trigonal CsTlTiF6 (space group P3m1, No. 156)
functional: DFT-LDA
volume: 16 Å³ per atom

ErOs2Si2 (space group I4/mmm)
functional: r²SCAN
volume: 16 Å³ per atom
measured: volume 16.31 Å³/atom (diffraction)

orthorhombic ordered CdSe0.5S0.5 (space group Pmc2_1, No. 26)
functional: HSE
volume: 27 Å³ per atom

trigonal RbK(BF4)F (space group P3m1, No. 156)
functional: GGA-PBEsol
volume: 16 Å³ per atom

monoclinic (SBr2)(POBr3) (space group P2_1/m, No. 11)
functional: r2SCAN+D4
volume: 32 Å³ per atom

Li2Nb3Si4 (space group Amm2)
functional: r²SCAN
volume: 14 Å³ per atom

rhombohedral Mg3Ti2B2O4 (space group R-3m, No. 166)
functional: r²SCAN
volume: 9 Å³ per atom

hexagonal WNbAlC (space group P-6m2, No. 187)
functional: r²SCAN
volume: 14 Å³ per atom

rutile GeO2 (space group P42/mnm), -3.6% biaxial strain in the (001) plane
functional: rigid-ion Morse (force field)
volume: 9 Å³ per atom
measured: unstrained GeO2 (P42/mnm): volume 9.20 Å³/atom (diffraction)

hexagonal Nb2CSi (space group P-6m2, No. 187)
functional: PET-OMAD-S (machine-learned potential)
volume: 14 Å³ per atom

monoclinic BeGa2I4 (space group P2_1, No. 4)
functional: r²SCAN
volume: 36 Å³ per atom

hexagonal TaAl2 (space group P6/mmm, No. 191)
functional: PET-OMAD-S (machine-learned potential)
volume: 16 Å³ per atom

Y2Mg3P4 (space group P63mc)
functional: r²SCAN
volume: 22 Å³ per atom

tetragonal BaPbTi2O6 (space group I4mm, No. 107), no spin
functional: r²SCAN
volume: 13 Å³ per atom

B11 ZrAg, at 12 GPa
functional: MEAM (force field)
volume: 18 Å³ per atom
measured: ZrAg (P4/nmm) at ambient pressure: volume 19.85 Å³/atom (diffraction)

monoclinic KNaTi2O5 (space group Cm, No. 8)
functional: r²SCAN
volume: 15 Å³ per atom

tetragonal HfSiC2 (space group P-4m2, No. 115), +0.75% biaxial strain in the (001) plane
functional: PW91
volume: 13 Å³ per atom

trigonal HfSeS (space group P3m1, No. 156)
functional: r2SCAN+D4
volume: 24 Å³ per atom

sphalerite (zinc(II) sulfide), +1% uniaxial strain along [110]
functional: PBE+D4+U
volume: 19 Å³ per atom
measured: unstrained ZnS (F-43m): volume 19.84 Å³/atom (diffraction)

Th2Re3Tc (space group P63/mmc)
functional: r²SCAN
volume: 20 Å³ per atom

tetragonal Yb4ScAlSi4 (space group P4/m, No. 83)
functional: r²SCAN
volume: 21 Å³ per atom

cubic CuZr2S4 (space group Fd-3m, No. 227)
functional: r²SCAN
volume: 20 Å³ per atom

tetragonal lithium metaborate (LiBO2) (space group I-42d, No. 122)
functional: PET-OMAD-S (machine-learned potential)
volume: 7 Å³ per atom
measured: LiBO2 (P21/c): volume 9.26 Å³/atom (diffraction)

tetragonal SrPd2Ge2 (space group I4/mmm, No. 139)
functional: r²SCAN
volume: 20 Å³ per atom